alpha-cristobalite silicon(IV) oxide in P41212 (+1.5% shear strain between [001] and [110]) was studied in DD-RSH-CAM, where its theoretical smallest direct gap equals 10.83 eV. As measured, unstrained SiO2 (P42/mnm) has an optical gap of 8.75 eV (single crystal, 290 K, optical absorption threshold).

Within B3PW91, rhombohedral HfMgN2 in R-3m (on the lattice of MgTiN2) is found to have a theoretical smallest direct gap of 3.411 eV.